{"formula": "La3C2Br3 (C2221, Z = 16, diffraction)", "source": "measured", "cell volume V [Å³]": 3357}
{"formula": "FeS (tetragonal mackinawite, P4/nmm, Z = 2, powder)", "source": "measured", "cell volume V [Å³]": 67.94}
{"formula": "EuZnSb2 (tetragonal ZrCuSiAs type, P4/nmm, Z = 2, single crystal, 200 K, single-crystal XRD)", "source": "measured", "cell volume V [Å³]": 216.2}
{"formula": "Al2TiO5 (orthorhombic pseudobrookite type, Cmcm, Z = 4, powder, 300 K, Cmcm setting, time-of-flight neutron diffraction)", "source": "measured", "cell volume V [Å³]": 326.6}